compound & space group & system & experiment & functional & remark & result \\
\hline
SiO2 & Pmma & neutral O vacancy (site 1 of 4), 36-site supercell & undoped SiO2 (phase not stated): band gap 9.0 eV (300 K) & DD-RSH-CAM & - & computed largest eigenvalue gap in the neighborhood of the Fermi level 9.765 eV; computed gap between the highest occupied and lowest unoccupied levels 9.765 eV \\
ZrVO4 (zirconium vanadium oxide) & P2/c & - & - & HSE06 & doubtful & computed largest eigenvalue gap in the neighborhood of the Fermi level 2.366 eV \\
Zn3SSe2 & I-4m2 & P substituting for Se, 1 in 10 & - & vdW-DF3-opt2 & - & computed largest eigenvalue gap in the neighborhood of the Fermi level 1.348 eV; computed gap between the highest occupied and lowest unoccupied levels 0.000 eV \\
Sr2PbO4-type Cd2SnO4 & - & Zr substitutional on Sn, site fraction 1/4 & - & TPSSh & - & computed largest eigenvalue gap in the neighborhood of the Fermi level 1.763 eV; computed gap between the highest occupied and lowest unoccupied levels 1.763 eV \\
ordered Cd0.5Hg0.5C2N2S2 & I-4 & P substitutional on S, with 12.5% phosphorus & undoped Cd0.5Hg0.5C2N2S2 (I-4): band gap 3.27 eV & PBEsol & doubtful: it relaxed to a cell whose proportions differ from the given one's by over 8% & computed largest eigenvalue gap in the neighborhood of the Fermi level 1.723 eV; computed gap between the highest occupied and lowest unoccupied levels 0.682 eV \\
Cd2MnHgTe4 & Pmm2 & - & - & HSE06 & - & computed largest eigenvalue gap in the neighborhood of the Fermi level 1.419 eV; computed gap between the highest occupied and lowest unoccupied levels 1.419 eV; maximum local spin moment 4.601 Bohr magnetons \\
sulvanite-type Cu3VTe4 & - & W substitutional on vanadium, site fraction 1/4 & - & BEEF-vdW & - & computed largest eigenvalue gap in the neighborhood of the Fermi level 0.485 eV; computed gap between the highest occupied and lowest unoccupied levels 0.000 eV \\
Fr2KYBr6 (francium potassium yttrium bromide) & Fm-3m & neutral antisite Y on the K sublattice, 40-site supercell & - & PBEsol & doubtful: the moment doesn't fit the electron count, so bands are partly filled on this k-mesh & computed largest eigenvalue gap in the neighborhood of the Fermi level 3.756 eV; computed gap between the highest occupied and lowest unoccupied levels 0.000 eV \\
NbSeI3 & C2/c & As substitutional on Se, site fraction 1/8 & - & HISS & - & computed largest eigenvalue gap in the neighborhood of the Fermi level 1.332 eV; computed gap between the highest occupied and lowest unoccupied levels 1.332 eV; total magnetization of the cell 1 Bohr magnetons; maximum local spin moment 0.430 Bohr magnetons \\
Cd5Zn2S4Se3 & R3m & neutral Se vacancy (site 1 of 3), 42-site supercell & - & r²SCAN+D4 & - & computed largest eigenvalue gap in the neighborhood of the Fermi level 0.968 eV; computed gap between the highest occupied and lowest unoccupied levels 0.968 eV \\
NaBaScSi2O7 & P21/m & neutral O vacancy (site 4 of 5), 24-site supercell & - & HSE06 & - & computed largest eigenvalue gap in the neighborhood of the Fermi level 3.927 eV; computed gap between the highest occupied and lowest unoccupied levels 3.927 eV \\
LaVO4 & P21/c & H substituting for O (site 1 of 4), 1 in 16 & LaVO4 (P21/c): optical gap 3.4 eV (roughly, from a Tauc plot that assumes an indirect gap, at room temperature, by diffuse reflectance, on a polycrystal) & HSE06 & - & computed largest eigenvalue gap in the neighborhood of the Fermi level 2.862 eV; computed gap between the highest occupied and lowest unoccupied levels 2.862 eV; total magnetization of the cell 1 Bohr magnetons; maximum local spin moment 0.725 Bohr magnetons \\
AgTeO3 & P21/m & Cd substituting for Ag (6-fold site), 1 in 8 & - & HSE06 & - & computed largest eigenvalue gap in the neighborhood of the Fermi level 2.114 eV; computed gap between the highest occupied and lowest unoccupied levels 0.000 eV \\
SrSnO3 & Imma & Si substituting for Sn, 25% Si & undoped SrSnO3 (Pnma): band gap 3.9 eV (powder, 295 K, UV-Vis-NIR reflectance) & B3LYP+SOC & - & computed largest eigenvalue gap in the neighborhood of the Fermi level 3.377 eV; computed gap between the highest occupied and lowest unoccupied levels 3.377 eV \\
KMgH9C2O10 & P-1 & neutral O vacancy (site 4 of 5), 46-atom cell & - & PBEsol & - & computed largest eigenvalue gap in the neighborhood of the Fermi level 3.499 eV; computed gap between the highest occupied and lowest unoccupied levels 3.499 eV \\
MgCd2Zn3Te6 (magnesium cadmium zinc telluride) & Cm & - & - & r²SCAN0 & - & computed largest eigenvalue gap in the neighborhood of the Fermi level 2.913 eV; computed gap between the highest occupied and lowest unoccupied levels 2.913 eV \\
Zr3SiO8 & I-42m & neutral Zr vacancy (8-fold site), 24-site supercell & - & M11 & doubtful: the moment doesn't fit the electron count, so bands are partly filled on this k-mesh & computed largest eigenvalue gap in the neighborhood of the Fermi level 4.547 eV; computed gap between the highest occupied and lowest unoccupied levels 0.000 eV; total magnetization of the cell 2.75 Bohr magnetons; maximum local spin moment 0.434 Bohr magnetons \\
chalcopyrite MgGeP2 & - & Rh substitutional on Ge, site fraction 1/8 & undoped MgGeP2 (sphalerite, F-43m): band gap 2.0 eV & HSE12 & doubtful & computed largest eigenvalue gap in the neighborhood of the Fermi level 0.678 eV \\
LiH3O2 & C2/m & neutral O vacancy (4-fold site), 48-site supercell & - & RS-DDH & - & computed largest eigenvalue gap in the neighborhood of the Fermi level 9.333 eV; computed gap between the highest occupied and lowest unoccupied levels 9.333 eV \\
ordered GaTe0.125Se0.625S0.25 & Pm & - & - & HSE06+D3(BJ) & - & computed largest eigenvalue gap in the neighborhood of the Fermi level 1.825 eV; computed gap between the highest occupied and lowest unoccupied levels 1.825 eV \\
ordered Ga0.4Al0.6N & R3m & neutral N vacancy (site 1 of 5), 40-site supercell & Ga0.4Al0.6N (alloy, wurtzite, P63mc): band gap 4.72 eV (film, 295 K, optical transmission) & HSE06 & doubtful: the k-mesh, or the interpolation on it, may be too coarse & computed largest eigenvalue gap in the neighborhood of the Fermi level 2.068 eV; total magnetization of the cell 0.500 Bohr magnetons; maximum local spin moment 0.072 Bohr magnetons \\
RbPbAs (rubidium lead arsenide) & P63mc & - & - & HSE06 & - & computed largest eigenvalue gap in the neighborhood of the Fermi level 0.640 eV; computed gap between the highest occupied and lowest unoccupied levels 0.640 eV \\
orthorhombic perovskite CaZrO3 & - & - & - & LC-ωPBE & - & computed largest eigenvalue gap in the neighborhood of the Fermi level 11.22 eV; computed gap between the highest occupied and lowest unoccupied levels 11.22 eV \\
MoReS4 (molybdenum rhenium sulfide) & - & sheet & - & HSE06 & doubtful & computed largest eigenvalue gap in the neighborhood of the Fermi level 1.012 eV \\
TaVO5 (tantalum vanadium oxide) & Pnma & Br substitutional on O (site 1 of 4), site fraction 1/20 & - & r²SCAN+D3(BJ) & - & computed largest eigenvalue gap in the neighborhood of the Fermi level 1.604 eV; computed gap between the highest occupied and lowest unoccupied levels 0.140 eV \\
ordered In0.375Ga0.125Al0.5As & Cm & neutral In vacancy (site 3 of 3), 32-site supercell & - & HSE06 & doubtful: the moment doesn't fit the electron count, so bands are partly filled on this k-mesh & computed largest eigenvalue gap in the neighborhood of the Fermi level 0.661 eV; computed gap between the highest occupied and lowest unoccupied levels 0.000 eV; total magnetization of the cell 1.5 Bohr magnetons; maximum local spin moment 0.375 Bohr magnetons \\
Cs2Pt3S4 (cesium platinum sulfide) & Fmmm & Cl substitutional on S, site fraction 1/16 & - & HSE06 & doubtful & computed largest eigenvalue gap in the neighborhood of the Fermi level 0.987 eV \\
K2Cu2GeS4 & P2/c & Si substituting for Ge, 1 in 4 & undoped K2Cu2GeS4 (monoclinic): band gap 2.3 eV (single crystal) & ωB97X & - & computed largest eigenvalue gap in the neighborhood of the Fermi level 7.692 eV; computed gap between the highest occupied and lowest unoccupied levels 7.692 eV \\
Ba3Ti2PbO9 (barium titanium lead oxide) & P-3m1 & neutral Ba vacancy (site 2 of 2), 30-site supercell & - & vdW-DF-cx & doubtful: the moment doesn't fit the electron count, so bands are partly filled on this k-mesh & computed largest eigenvalue gap in the neighborhood of the Fermi level 1.572 eV; computed gap between the highest occupied and lowest unoccupied levels 0.000 eV \\
TaCoSi & F-43m & V substituting for Ta, 1 in 8 & - & DD-r²SCANH & - & computed largest eigenvalue gap in the neighborhood of the Fermi level 1.552 eV; computed gap between the highest occupied and lowest unoccupied levels 1.552 eV \\
ordered Sc0.8Ga0.2N & I4/mmm & - & - & HSE06 & - & computed largest eigenvalue gap in the neighborhood of the Fermi level 1.168 eV; computed gap between the highest occupied and lowest unoccupied levels 1.168 eV \\
Sb4Se3Te3 & - & Si substituting for Sb (site 2 of 4) in a sheet, 1 in 8 & - & HSE06 & - & computed largest eigenvalue gap in the neighborhood of the Fermi level 0.214 eV; computed gap between the highest occupied and lowest unoccupied levels 0.214 eV; total magnetization of the cell 1 Bohr magnetons; maximum local spin moment 0.160 Bohr magnetons \\